With DFT (PBEsol), we obtain for Mn<sub>2</sub>NCl (P3m1) (FM spin arrangement) a volume of 12.5 Å³ per atom. Calculations on γ-SnF<sub>2</sub> (P4<sub>1</sub>2<sub>1</sub>2) with r2SCAN meta-GGA yield a volume of 18.3 Å³ per atom. Experimentally, SnF2 (P212121) has a volume of 18.11 Å³/atom (diffraction). With DFT (PBE), we obtain for HoRhSn (P-62m) a volume of 21.0 Å³ per atom. When it is measured, the volume is 20.66 Å³/atom (diffraction). Calculations on In<sub>2</sub>TeSe (Cm) (Cm-type order, 41% pairs of dissimilar atoms) with PBE+D3(BJ) yield a volume of 32.4 Å³ per atom. Calculations on Mn<sub>2</sub>Tc<sub>3</sub>O<sub>8</sub> (C2/m) with r2SCAN+U yield a volume of 11.6 Å³ per atom. With DFT (PBE), we obtain for NiMn<sub>2</sub>O<sub>5</sub> (P-1) a volume of 9.6 Å³ per atom. Calculations on Cs2TiBr6 (Fm-3m) with rev-vdW-DF2 yield a volume of 33.4 Å³ per atom. Calculations on cubic ReO<sub>3</sub> ((001) biaxial strain, ε = +2.4%) with rev-vdW-DF2 yield a volume of 14.2 Å³ per atom. Experiment gives unstrained ReO3 (Pm-3m) a volume of 13.02 Å³/atom (diffraction). Calculations on Ti2GeN4 (Fd-3m) with r2SCAN meta-GGA yield a volume of 10.5 Å³ per atom. Calculations on ThTe<sub>2</sub>Br<sub>2</sub> (C2/m) with r2SCAN+D4 yield a volume of 36.0 Å³ per atom. With MACE-MPA-0 (machine-learned potential), we obtain for 4H-Ag (at a pressure of 5 GPa) a volume of 17.1 Å³ per atom. When Ag (P63/mmc) at ambient pressure is measured, the volume is 18.04 Å³/atom (diffraction). With DFT (PBEsol), we obtain for LiSrFe<sub>4</sub>P<sub>4</sub> (P4/mmm) a volume of 14.1 Å³ per atom. With r2SCAN+rVV10, we obtain for 1T-Li<sub>2</sub>NiO<sub>2</sub> a volume of 8.2 Å³ per atom. In experiments on Li2NiO2 (Immm), the volume is 9.39 Å³/atom (diffraction). Calculations on NaN3 (R-3m) with DFT-LDA yield a volume of 13.3 Å³ per atom. With r2SCAN meta-GGA, we obtain for Ta<sub>2</sub>TcMn (Fm-3m) a volume of 15.1 Å³ per atom. Calculations on Ga<sub>2</sub>Al<sub>2</sub>SbAs<sub>3</sub> (Cm) ((010) biaxial strain, ε = +2.25%) with MACE-MPA-0 (machine-learned potential) yield a volume of 25.6 Å³ per atom. Calculations on chalcopyrite MgGeAs<sub>2</sub> with DFT (PBEsol) yield a volume of 24.7 Å³ per atom. With DFT (PBEsol), we obtain for Ru5Rh (R32) a volume of 13.3 Å³ per atom. With r2SCAN+rVV10, we obtain for GeSb<sub>2</sub>Se<sub>4</sub> (R-3m) a volume of 25.6 Å³ per atom. With r2SCAN+rVV10, we obtain for Na<sub>2</sub>Zr(OH)<sub>6</sub> (P-3) a volume of 9.4 Å³ per atom. With EDIP (force field), we obtain for 3C-SiC (F-43m) (+2% [110] uniaxial strain) a volume of 10.5 Å³ per atom. When unstrained SiC (F-43m) is measured, the volume is 10.35 Å³/atom (diffraction). Calculations on LaBi<sub>2</sub>O<sub>4</sub>Cl (P4/mmm) with DFT (PBEsol) yield a volume of 17.4 Å³ per atom. With r2SCAN+rVV10, we obtain for Bi<sub>2</sub>AuO<sub>4</sub>Br (I4/mcm) a volume of 17.2 Å³ per atom. Calculations on GaHg (P213) with PET-MAD-S 1.6 (machine-learned potential) yield a volume of 22.2 Å³ per atom. Calculations on LiZnSi<sub>2</sub>P (R3m) with r2SCAN meta-GGA yield a volume of 17.4 Å³ per atom. With r2SCAN meta-GGA, we obtain for Be<sub>6</sub>As<sub>3</sub>P (Ia-3) a volume of 14.4 Å³ per atom. Calculations on Al<sub>3</sub>PN<sub>2</sub> (Cmc2<sub>1</sub>) with PET-OMat-S (machine-learned potential) yield a volume of 13.2 Å³ per atom. With r2SCAN+rVV10, we obtain for Hg2UO4 (C2/m) a volume of 15.1 Å³ per atom. With r2SCAN+U, we obtain for FeThI<sub>5</sub>Br (Cc) a volume of 42.7 Å³ per atom. With DFT (PBE), we obtain for breithauptite (NiSb) (P6<sub>3</sub>/mmc) a volume of 17.7 Å³ per atom. Experimentally, NiSb (P63/mmc) has a volume of 17.28 Å³/atom (diffraction). With PET-OMAD-S (machine-learned potential), we obtain for A15 Zr3Au (Pm-3n) a volume of 20.2 Å³ per atom. Measurements on Zr3Au (Pm-3n) find a volume of 20.64 Å³/atom (diffraction). With DFT (PBEsol), we obtain for TaNb<sub>2</sub> (I4/mmm) a volume of 17.6 Å³ per atom.